DFT results

V4Ir5Al [P4/mmm] / r2SCAN meta-GGA / modulus of rigidity (G): 145 GPa / Young's modulus: 368 GPa / ν: 0.27 / density ρ: 14.4 g/cm3 / hydrostatic bulk modulus: 269 GPa / universal anisotropy: 0.44
FeOF [Pmmn] / r²SCAN+U+rVV10 / b-axis hole effective mass: 1.9 m_0 / a-axis hole mass mh,a: 5.2 m_0 / hole mass parallel to the c-axis: 9.0 m_0
rhombohedral YNi9In2 [R-3m] / r²SCAN+SOC / μ_orb of Y (spins ∥ a): -0.002 μB
CaO [P63/mmc] / DFT (PBEsol) / average volume per atom: 13.6 Å³/atom; vs observed: CaO (Fm-3m): volume 13.92 Å³/atom (300 K, diffraction)
Ca3YSe4 [Cmmm], (110) surface, ending in half a plane of Ca over 2 Se / r²SCAN+rVV10 / surface energy per unit area: 1.15 J/m^2
Ba2ZnZrTe5 [Cmc21] / r²SCAN+rVV10 shifted to the HSE06 gap / calculated blueshift of the absorption onset from the bandgap: 0.27 eV / absorption threshold for vertical transitions at α = 10 μm⁻¹: 1.96 eV / α_direct at λ = 589 nm: 22 per μm / η_max of an ideal 0.5 μm thick solar cell (direct transitions only): 18.7 %
1L MoSSe (S side down)/Pd (110) / r²SCAN+rVV10 with HSE06 band edges (remark: this method failed a lab check: a barrier's change between two contacts, against spectra) / φBn: 0.781 eV / φBp: 1.166 eV
hexagonal Ba4Sb2O9 [P63/m] / r2SCAN meta-GGA / average Bader volume of Ba: 25.4 Å3 / average Bader volume of Sb: 9.4 Å3 / average Bader volume of O: 16.1 Å3